[r²SCAN] RbKO2 in #15: Rb–neighbour distance averaged over the 6 closest atoms = 2.793 Å
[PBEsol, Reuss's bound, as under hydrostatic pressure] monoclinic zirconia: bulk elastic modulus = 169 GPa [measured: bulk modulus = 187 GPa (single crystal, average of single-crystal elastic constants from Brillouin scattering)]
[r²SCAN] BiPt2O6 in P-31m: main component Vzz of the EFG tensor at Bi = -12.4 ×10²¹ V/m², Bi quadrupolar asymmetry parameter ηQ = 0.00, unsigned quadrupole coupling constant (QCC) of Bi = 126 MHz, highest-frequency Bi NQR line = 21.0 MHz, main component Vzz of the EFG tensor at O = -14.4 ×10²¹ V/m², O quadrupolar asymmetry parameter ηQ = 0.07
[r²SCAN] Hf2CrFe3 in #166: number of 5d electrons per hafnium atom in filled states = 3.2, Hf 5d-band center vs. EF (occupied states) = -2.19 eV, number of 3d electrons per chromium atom in filled states = 5.2, Cr 3d-band center vs. EF (occupied states) = -1.96 eV, number of 3d electrons per iron atom in filled states = 6.7, Fe 3d-band center vs. EF (occupied states) = -2.50 eV
[r2SCAN+U] Ba2MnO3 in #15, neutral Ba vacancy, 8f site at (0.23, 0.21, 0.35), Ba-rich conditions: ΔEf = 4.35 eV
[GGA-PBEsol] La4YIn5(101) in #123, d_slab = 11.2 Å: WF = 3.31 eV
[r²SCAN] InAg2Sb in #166: ρ_calc = 8.381 g/cm3, average nearest-neighbor distance = 2.912 Å, lattice constant a = 4.678 Å, c lattice constant = 14.18 Å, ⟨dNN⟩ (Ag site, 6-fold coordination) = 2.955 Å
[GGA-PBEsol] Mo3Ru4Co in #35: Debye temperature from elastic wave velocities = 468.7 K
[r²SCAN] Fe6CN2 in #12: total magnetic moment per atom = 0.58 Bohr magnetons per atom
[r2SCAN+rVV10] a-Al2O3-HfO2-SiO2-Sc2O3 (33.1 mol% SiO2, 20.4 mol% Al2O3 and 7 mol% Sc2O3, balance HfO2) (remark: a learned potential made the glass; this method failed its lab check; its conductivities tend to be low): thermal conductivity (Allen-Feldman, 100 K) = 0.365 W/mK, thermal conductivity (Allen-Feldman, 150 K) = 0.528 W/mK, thermal conductivity (Allen-Feldman, 200 K) = 0.651 W/mK, thermal conductivity (Allen-Feldman, 250 K) = 0.742 W/mK, thermal conductivity (Allen-Feldman, 400 K) = 0.898 W/mK, thermal conductivity (Allen-Feldman, 500 K) = 0.950 W/mK
[SevenNet-0 (machine-learned potential)] CsLiPdF6 in P312: lowest Γ-point phonon frequency excluding acoustic modes (imaginary reported as negative) = 49.84 cm⁻¹
[r²SCAN] GdCo2B2 in I4/mmm: unsigned quadrupole coupling constant (QCC) of Co = 15.9 MHz, highest-frequency Co NQR line = 3.41 MHz, main component Vzz of the EFG tensor at B = 0.96 ×10²¹ V/m², B quadrupolar asymmetry parameter ηQ = 0.00, unsigned quadrupole coupling constant (QCC) of B = 0.938 MHz, highest-frequency B NQR line = 0.469 MHz
[r²SCAN] CaAg2InF8 in #10: average Bader charge of Ag = 1.08 e, average Bader charge of Ca = 1.71 e, average Bader charge of In = 2.21 e, average Bader charge of F = -0.76 e
[r2SCAN+rVV10] AgAlGeSe4 in I-4 (remark: without LO-TO splitting): highest-frequency Γ mode without LO–TO splitting = 355 cm⁻¹
[PET-MAD-S 1.6 (machine-learned potential)] CdHgBe2Te4 in P3m1: lowest Γ-point phonon frequency excluding acoustic modes (imaginary reported as negative) = 22.25 cm⁻¹
[r2SCAN+U] CeMgInBr6 in #163: energy above hull (E_hull) = 42 meV atom⁻¹, ρ_calc = 3.89 g/cm3
[r²SCAN] CaYSn6 in #123: calculated Eg (with SOC) = 0.00 eV
[r2SCAN+U] Ni2PtO4 in #17: largest atomic magnetic moment = 1.67 Bohr magnetons, spontaneous magnetization = 0.00 T, ferromagnetic stabilization energy relative to the lowest competing magnetic order = -31 meV per magnetic atom
[r2SCAN and r2SCAN+rVV10] SiOF2 in #57: high-frequency dielectric constant = 1.98, ionic contribution to the dielectric constant = 1.34, refractive index n = 1.41, optical birefringence = 0.057, electronic zero-frequency reflectivity R(0) = 0.029, electronic part of the polarisability (αel) = 3.05 Å³ per formula unit
[r2SCAN+rVV10] Rb2NaCaBiSe in #129: mean atomic volume = 36.4 Å³ per atom
[r²SCAN] Y3AuO6 in #2, calculated at 300 K: frequency at 50% cumulative lattice thermal conductivity = 55 cm⁻¹, frequency at 90% cumulative lattice thermal conductivity = 178 cm⁻¹
[r2SCAN shifted to the HSE06 gap] Li2PuO4 in #62: zero-frequency electronic refractive index = 2.21, high-frequency dielectric constant = 4.87, refractive index n (λ = 589 nm) = 2.41, birefringence in the long-wavelength limit = 0.126, Δn(589 nm) = 0.353, threshold energy for direct absorption of 1 per micrometer = 2.54 eV
[r2SCAN shifted to the HSE06 gap] K4PtO4 in #12: zero-frequency electronic refractive index = 2.00, high-frequency dielectric constant = 3.98, refractive index n (λ = 589 nm) = 2.01, birefringence in the long-wavelength limit = 0.453, Δn(589 nm) = 0.834, threshold energy for direct absorption of 1 per micrometer = 1.52 eV
[HSE] Ca2Nb2O7 in Fd-3m: calculated width of the largest electronic gap close to EF = 3.041 eV, calculated HOMO-LUMO energy gap ΔEHL = 3.041 eV [measured: Ca2Nb2O7 (phase not stated): band gap = 4.3 eV (powder)]
[r2SCAN + spin-orbit coupling] Bi2Se2S in #160 (remark: The undoped crystal's own electrons and holes change the coefficient by 10 μV/K or more up to 10¹⁸ per cm³ at 300 K, up to 10¹⁹ at 600 K and up to 10²⁰ at 900 K, and the second set's often at heavier doping and lower temperature too. Those values, of which some even have their sign reversed, hang on the gap, and on giving electrons and holes the same relaxation time. r2SCAN usually makes a gap too narrow. HSE06 gives these bands a gap of 0.38 eV): Seebeck coefficient α at 300 K without doping = -182 μV K⁻¹, Seebeck coefficient α at 600 K without doping = -103 μV K⁻¹
[r²SCAN] Sc2Ni9Al in P4/mmm: number of 3d electrons per scandium atom in filled states = 2.1, Sc 3d-band center vs. EF (occupied states) = -2.55 eV, number of 3d electrons per nickel atom in filled states = 8.9, Ni 3d-band center vs. EF (occupied states) = -1.94 eV, number of 3p electrons per aluminum atom in filled states = 2.5, Al 3p-band center vs. EF (occupied states) = -4.26 eV
[r2SCAN+rVV10 with HSE06 band edges] P6/mmm LaZn5(10-10) on Fm-3m CaF2(111) (remark: this method failed a lab check: a barrier's change between two metals on one substrate): barrier height ΦBn = 2.12 eV, barrier height ΦBp = 7.37 eV
[r2SCAN+U] Cu2FeTi3(PO4)6 in P1: calculated width of the forbidden gap in the insulating spin sub-band = 2.45 eV
[PET-OMat-S (machine-learned potential)] ScZn2Si in #123: bulk elastic modulus = 84 GPa
[r²SCAN] TiCoIrAl in #216: d(log moment)/d(log volume) = 1.19, modulus of hydrostatic compression = 209 GPa
[HSE] wurtzite-derived Mg2SbN3 in Cmc21, interstitial H: (+/0) defect level above the top of the valence band = 2.66 eV, (+/0) defect level below the bottom of the conduction band = 0.04 eV
[r2SCAN+rVV10] ottemannite tin sesquisulfide(001), S termination above Sn, from the bulk band edges: conduction band minimum below the vacuum level = 4.60 eV [measured: Sn2S3 (Pnma): surface electron affinity = 3.56 eV (single crystal, 300 K, XPS and IPES)]